{"compound": "Al", "space_group": "Fm-3m", "method": "r²SCAN", "lattice constant a [Å]": 3.994, "density [g/cm³]": 2.813, "mean distance to the nearest neighbour [Å]": 2.824, "shortest distance from Al to another atom [Å]": 2.824, "measured": "a = 4.04 Å, density 2.7 g/cm³ (cast)"}
{"compound": "Cu1 In1 Te2", "space_group": "I4̄2d", "method": "vdW-DF2", "lattice constant a [Å]": 6.498, "lattice constant c [Å]": 13.063, "measured": "a = 6.17 Å (298 K)"}
{"compound": "Al1 C1 Ta1 Ti1", "space_group": "P6₃mc", "method": "r²SCAN", "lattice constant a [Å]": 3.059, "lattice constant c [Å]": 13.83, "density [g/cm³]": 7.937, "mean distance to the nearest neighbour [Å]": 2.311}
{"compound": "LaVI5O16", "space_group": "P21/c", "method": "r2SCAN+D4", "lattice constant a [Å]": 7.458, "lattice constant b [Å]": 18.019, "lattice constant c [Å]": 12.592, "cell angle β [degrees]": 124.24}
{"compound": "rocksaline MgMoN₂", "system": "Pd_Mg center, sublattice concentration 1/8", "method": "r²SCAN", "lattice constant a [Å]": 2.916, "lattice constant c [Å]": 10.62, "mean distance from the doped site to its 6 nearest neighbours [Å]": 2.227, "change in volume per atom [%]": 1.428}
{"compound": "B4 Cr3 W1", "space_group": "Pc", "system": "under biaxial strain of +1.2% in the (001) plane", "method": "r²SCAN", "lattice constant a [Å]": 4.250, "lattice constant b [Å]": 4.251, "lattice constant c [Å]": 8.230, "density [g/cm³]": 8.858, "mean distance to the nearest neighbour [Å]": 2.004, "shortest distance from W to its first shell of neighbours [Å]": 2.231}
{"compound": "Sb2 W1", "space_group": "Pnnm", "method": "r²SCAN", "lattice constant a [Å]": 6.470, "lattice constant b [Å]": 7.035, "lattice constant c [Å]": 3.035, "density [g/cm³]": 10.27, "mean distance to the nearest neighbour [Å]": 2.769, "shortest distance from W to another atom [Å]": 2.769}
{"compound": "Bi1 Nb1 O4", "space_group": "Cmc2₁", "system": "+1% [010] uniaxial strain", "method": "r²SCAN", "lattice constant a [Å]": 3.911, "lattice constant b [Å]": 15.24, "lattice constant c [Å]": 5.632, "density [g/cm³]": 7.239, "mean distance to the nearest neighbour [Å]": 2.016, "shortest distance from Nb to its first shell of neighbours [Å]": 1.851, "measured": "unstrained Bi1 Nb1 O4 (phase not stated): density 7.297 g/cm³ (from XRD lattice parameters)"}
{"compound": "C1 Si5", "space_group": "I4̄m2", "system": "at 5 GPa", "method": "r²SCAN", "lattice constant a [Å]": 3.530, "lattice constant c [Å]": 15.24, "density [g/cm³]": 2.666, "mean distance to the nearest neighbour [Å]": 2.137, "shortest distance from Si to its first shell of neighbours [Å]": 2.017, "longest distance from Si to its first shell of neighbours [Å]": 2.269}
{"compound": "Zn2Te3O8", "space_group": "C2/c", "method": "revPBE+D3", "lattice constant a [Å]": 12.604, "lattice constant b [Å]": 5.221, "lattice constant c [Å]": 11.804, "cell angle β [degrees]": 99.65, "measured": "a = 12.681, b = 5.2, c = 11.786 Å (single crystal, single-crystal X-ray diffraction, on the paper's own axes)"}
{"compound": "C₄H₁₀Cl₂N₆O₄Zn", "space_group": "P2₁/c", "method": "r²SCAN", "lattice constant a [Å]": 8.113, "lattice constant b [Å]": 7.333, "lattice constant c [Å]": 11.56, "density [g/cm³]": 2.019, "mean distance to the nearest neighbour [Å]": 1.215, "β of the conventional cell [°]": 125.0, "measured": "a = 8.02, b = 7.26, c = 11.54 Å (X-ray diffraction, on the paper's own axes)"}
{"compound": "C4 Fe1 Sc3", "space_group": "Immm", "method": "r²SCAN", "lattice constant a [Å]": 3.432, "lattice constant b [Å]": 4.379, "lattice constant c [Å]": 11.90, "density [g/cm³]": 4.432, "mean distance to the nearest neighbour [Å]": 1.874, "shortest distance between two atoms [Å]": 1.460, "measured": "a = 3.369, b = 4.382, c = 12.096 Å (293 K, X-ray diffraction, on the paper's own axes)"}
{"compound": "Sn5SiGe6", "space_group": "P1", "method": "GGA-PBEsol", "lattice constant a [Å]": 4.249, "lattice constant b [Å]": 7.395, "lattice constant c [Å]": 11.31}
{"compound": "Se2 Ta1", "space_group": "P6̄m2", "method": "r2SCAN+D3(BJ)", "lattice constant a [Å]": 3.451, "lattice constant c [Å]": 25.69, "density [g/cm³]": 8.494, "mean distance to the nearest neighbour [Å]": 2.593, "shortest distance from Se to its first shell of neighbours [Å]": 2.591, "longest distance from Se to its first shell of neighbours [Å]": 2.595, "measured": "a = 3.43 Å (4Ha), density 8.665 g/cm³ (4Ha)"}
{"compound": "Cl6 Na1 Rb1 Te1", "space_group": "P312", "method": "r²SCAN", "lattice constant a [Å]": 7.003, "lattice constant c [Å]": 7.100, "density [g/cm³]": 2.471, "mean distance to the nearest neighbour [Å]": 2.669, "shortest distance from Na to its first shell of neighbours [Å]": 2.789, "longest distance from Na to its first shell of neighbours [Å]": 2.789}
{"compound": "Cu1 Rb2 S4 V1", "space_group": "Fddd", "method": "HSEsol", "lattice constant a [Å]": 5.389, "lattice constant b [Å]": 13.279, "lattice constant c [Å]": 23.228, "measured": "a = 5.448, b = 13.31, c = 23.431 Å (X-ray diffraction, on the paper's own axes)"}
{"compound": "I2 Zr1", "space_group": "R3m", "method": "r2SCAN+D3(BJ)", "lattice constant a [Å]": 3.801, "lattice constant c [Å]": 22.24, "density [g/cm³]": 6.178, "mean distance to the nearest neighbour [Å]": 2.929, "shortest distance from Zr to another atom [Å]": 2.929}
{"compound": "YAB (YAl₃(BO₃)₄)", "space_group": "R32", "method": "BEEF-vdW", "lattice constant a [Å]": 9.363, "lattice constant c [Å]": 7.330, "measured": "a = 9.287, c = 7.243 Å (X-ray powder diffraction)"}
{"compound": "Cr1 Ga2 Ir1", "space_group": "Fm3̄m", "method": "GGA-PBEsol", "lattice constant a [Å]": 6.027}
{"compound": "V7Zn", "space_group": "R-3m", "method": "r²SCAN", "lattice constant a [Å]": 8.540, "lattice constant c [Å]": 10.11}
{"compound": "rhombohedral Sb₂Te₃", "space_group": "R3̄m", "method": "r2SCAN+rVV10", "lattice constant a [Å]": 4.286, "lattice constant c [Å]": 30.92, "measured": "a = 4.25, c = 30.3 Å (tetradymite, 298 K)"}
{"compound": "Ba1 Pb2 S3", "space_group": "P3̄m1", "method": "r²SCAN", "lattice constant a [Å]": 4.340, "lattice constant c [Å]": 10.58}
{"compound": "Nb4B2SnS", "space_group": "P-6m2", "method": "r²SCAN", "lattice constant a [Å]": 3.336, "lattice constant c [Å]": 12.73}
{"compound": "Ca6 Eu1", "space_group": "R3̄", "method": "GGA-PBEsol", "lattice constant a [Å]": 16.13, "lattice constant c [Å]": 3.715, "density [g/cm³]": 2.336, "mean distance to the nearest neighbour [Å]": 3.715, "shortest distance from Eu to its first shell of neighbours [Å]": 3.715, "longest distance from Eu to its first shell of neighbours [Å]": 3.725}